- ScIn3O6 (Pmn21): HSE06 theoretical Eg 2.9 eV
- orthorhombic Be5SiC2N2 (021) (Pmmn): r²SCAN surface ionization potential 3.8 eV
- HfZr4N6 (Cmcm): r²SCAN unscreened free-carrier plasma energy ħω_p 3.38 eV, minimum unscreened ħω_p over polarizations 2.02 eV, first (lowest) plasmon energy 14.93 eV, solar-weighted absorptance of an optically thick sample 58 %, luminous transmittance of a 10 nm thick film 74 %, bandwidth of hyperbolic dispersion 0.17 eV
- cubic Cs3IrH6 (Fm-3m): r²SCAN energy above the ground-state hull 0.0 meV atom⁻¹, cohesive energy 2.76 eV atom⁻¹, calculated density 5.27 g/cc, SOC-corrected formation energy -0.442 eV atom⁻¹
- schafarzikite-type zinc antimonite, Zn interstitial (Zn_i): r2SCAN with HSE06 band edges (remark: further charges may be stable) (0/2+) defect level above the top of the valence band 2.02 eV, (0/2+) defect level below the bottom of the conduction band 1.60 eV
- trigonal Sc2In3AlN6 (P3m1): SevenNet-l3i5 (machine-learned potential) isotropic shear modulus μ (Hill approximation) 90.20 GPa, Young's modulus E in the Hill approximation 233.7 GPa, elastic constant C11 319.5 GPa, elastic constant C12 138.3 GPa, elastic constant C13 113.8 GPa, elastic constant C33 343.7 GPa
- Fm-3m Co2FeAl(100) on Fd-3m C(100): r2SCAN+rVV10 with HSE06 band edges (remark: this method failed a lab check: a barrier's change between two metals on one substrate) n-type Schottky barrier height 4.17 eV, p-type Schottky barrier height 1.13 eV
- NbP(001) deposited on SiGe(110): r2SCAN+rVV10 minimum atom–atom distance between film and substrate 2.59 Å, interface dipole potential step ΔV -0.725 eV
- cubic Sr3InO (Pm-3m), -2% biaxial strain in the (001) plane: SevenNet-l3i5 (machine-learned potential) cell volume per atom 28 Å³ per atom
- orthorhombic Ti2Pd3NiGe3 (Amm2), -1.5% biaxial strain in the (001) plane: r²SCAN cell volume per atom 15 Å³ per atom
- tetragonal In2TeSe4 (I4/m), Se vacancy (VSe): r2SCAN+rVV10 with HSE06 band edges (remark: further charges may be stable) zero-phonon energy for hole capture at a centre of charge -2 1.66 eV, Franck–Condon shift for hole capture at charge -2 0.54 eV, mean phonon energy Eph for capture of a hole by the -2 charge state 10 meV, Huang–Rhys factor (lower bound) for hole capture in the -2 charge state 55.3, classical activation energy for non-radiative capture of a hole by the defect with charge -2 0.58 eV, luminescence band maximum for radiative capture of a hole by the defect with charge -2 1.12 eV
- trigonal KBiHgBr6 (P312): r2SCAN with spin–orbit coupling valence-band spin-splitting energy 45 meV, VB spin-splitting coefficient α 0.21 eV Å, spin splitting ΔCB 320 meV
- 2H-tungsten disulphide (P6_3/mmc), -3% uniaxial strain along [1-100]: rev-vdW-DF2 cell volume per atom 18 Å³ per atom [experiment: unstrained WS2 (P63/mmc): volume 17.68 Å³/atom (diffraction)]
- monoclinic LaNi3AuGa (P2/m): r²SCAN reflectivity (450 nm) 52 %, reflectivity (550 nm) 60 %, reflectivity (633 nm) 62 %, reflectivity (650 nm) 62 %
- monoclinic Mg2Hf2SnO8 (C2/m): PBEsol cell volume per atom 13 Å³ per atom
- rhombohedral BaPuCl6 (R-3): r2SCAN+U theoretical Eg 1.6 eV
- tetragonal La2PdZn3Ge4 (P-4m2): r²SCAN Im ε_inter at ħω = 3 eV 13, Im ε_inter at ħω = 5 eV 9.0
- rhombohedral InGa2Ge (R-3m): r²SCAN Im ε_inter at ħω = 0.5 eV 52, Im ε_inter at ħω = 0.75 eV 36, Im ε_inter at ħω = 1 eV 56, Im ε_inter at ħω = 1.25 eV 67, Im ε_inter at ħω = 1.5 eV 45, Im ε_inter at ħω = 2 eV 31
- Mg5Pt4Ga (P4/mmm): r²SCAN DOS at EF 0.32 per eV per atom
- tetragonal Ni8Au (I4/mmm): r2SCAN+rVV10 (remark: doubtful: it includes the strain energy of another functional's geometry) E_f 0.1 eV atom⁻¹
- monoclinic C17H17N3O2S (P2_1): r2SCAN+rVV10 me* 19.00 m_0
- NaLa2(CO3)3F (P-6m2), electrons: r2SCAN with spin–orbit coupling (remark: The electrons are so heavy that they may hop rather than move in bands, which the calculation assumes) thermoelectric power (TEP) at 600 K with doping of 1e+18 per cubic centimetre -762 μV/K, thermoelectric power (TEP) at 600 K with doping of 1e+19 per cubic centimetre -564 μV/K, thermoelectric power (TEP) at 600 K with doping of 1e+20 per cubic centimetre -366 μV/K, thermoelectric power (TEP) at 600 K with doping of 1e+21 per cubic centimetre -174 μV/K
- Sr2LaCu9 (R-3m): r²SCAN Re(ε) at 633 nm -7.7, dielectric loss factor ε″ at 633 nm wavelength 13
- tetragonal IrZn3 (I4/mmm): r²SCAN Re(ε) at 633 nm -3.1, dielectric loss factor ε″ at 633 nm wavelength 15
- monoclinic Na3YI6 (C2): r2SCAN+rVV10 shifted to the HSE06 gap n∞ 1.92, optical permittivity ε_opt 3.69, refractive index at a wavelength of 589 nm 1.98, zero-frequency electronic birefringence Δn(0) 0.006, birefringence value (Δn) at λ = 589 nm 0.007, Abbe number Vd 21
- hexagonal cesium magnesium trichloride (P6_3/mmc): r2SCAN+rVV10 vibrational Helmholtz energy A_vib at 50 K 28 meV atom⁻¹, vibrational Helmholtz energy A_vib at 100 K 23 meV atom⁻¹, vibrational Helmholtz energy A_vib at 200 K 0.0 meV atom⁻¹, vibrational Helmholtz energy A_vib at 298 K -34 meV atom⁻¹, vibrational Helmholtz energy A_vib at 600 K -181 meV atom⁻¹, vibrational Helmholtz energy A_vib at 1000 K -435 meV atom⁻¹
- orthorhombic BaCu2HfSe4 (I222): r2SCAN+rVV10 shifted to the HSE06 gap theoretical absorption threshold measured from the band-gap energy 0.24 eV, absorption threshold for vertical transitions at α = 10 μm⁻¹ 2.74 eV, direct contribution to the absorption coefficient at 589 nm 0.00 per μm, limiting efficiency of a 0.5-micrometre-thick solar cell based on the direct absorption spectrum 15.3 %
- trigonal MgZnO2 (P-3m1), +0.5% uniaxial strain along [0001]: LDA cell volume per atom 9 Å³ per atom
- triclinic K2Fe(SO4)2·2H2O (P-1): r2SCAN+U rms vibrational amplitude of potassium along a single axis at T = 298 K 0.145 Å, rms vibrational amplitude of iron along a single axis at T = 298 K 0.105 Å, rms vibrational amplitude of hydrogen along a single axis at T = 298 K 0.192 Å, rms vibrational amplitude of sulfur along a single axis at T = 298 K 0.107 Å, rms vibrational amplitude of oxygen along a single axis at T = 298 K 0.134 Å
- orthorhombic Cs2Pd3Se4 (Fmmm): r²SCAN average high-frequency dielectric constant 6.495, isotropically averaged refractive index n(λ → ∞) 2.549
- Cu2CdGeSe4 (Pmn21), Al on Ge's site: r2SCAN with HSE06 band edges (-/0) defect level above the top of the valence band 0.05 eV, (-/0) defect level below the bottom of the conduction band 0.89 eV
- tetragonal SrIr2Si2 (I4/mmm), -1.5% uniaxial strain along [100]: vdW-DF-C09 theoretical Eg 0.0 eV